{"formula": "Lu4Ru7Ge6 (U4Re7Si6 type, Im-3m, 34 atoms per cell)", "source": "measured", "unit cell volume [Å³]": 562.7}
{"formula": "Ca(NH2)2 (tetragonal, I41/amd, 28 atoms per cell)", "source": "measured", "unit cell volume [Å³]": 272.7}
{"formula": "UCo2Ge2 (I4/mmm, Z = 2, diffraction)", "source": "measured", "unit cell volume [Å³]": 158.1}
{"formula": "GdOCl (PbFCl type, P4/nmm, Z = 2)", "source": "measured", "unit cell volume [Å³]": 104.1}
{"formula": "Rb2ZrCl6 (K2PtCl6 type (J1_1), Fm-3m, Z = 4)", "source": "measured", "unit cell volume [Å³]": 1061}
{"formula": "Te2Ru (Pa-3, 12 atoms per cell, diffraction)", "source": "measured", "unit cell volume [Å³]": 257.3}
{"formula": "LaCu5 (Zn5Ca type, P6/mmm, 6 atoms per cell)", "source": "measured", "unit cell volume [Å³]": 95.37}
{"formula": "FeCl3 (R-3, hexagonal axes, Z = 6, 298 K)", "source": "measured", "unit cell volume [Å³]": 553.7}
{"formula": "Dy2Ti3Si4 (P41212, 36 atoms per cell, diffraction)", "source": "measured", "unit cell volume [Å³]": 623.8}
{"formula": "Th3Sn13Rh4 (Pm-3n, Z = 2, diffraction)", "source": "measured", "unit cell volume [Å³]": 910.4}
{"formula": "Cs3Tl2Cl9 (hexagonal, Cs3Tl2Cl9 type, R-3c, hexagonal axes, Z = 6)", "source": "measured", "unit cell volume [Å³]": 2600}
{"formula": "C2H3O4N2 (P-1, 44 atoms per cell, 297 K, diffraction)", "source": "measured", "unit cell volume [Å³]": 462.8}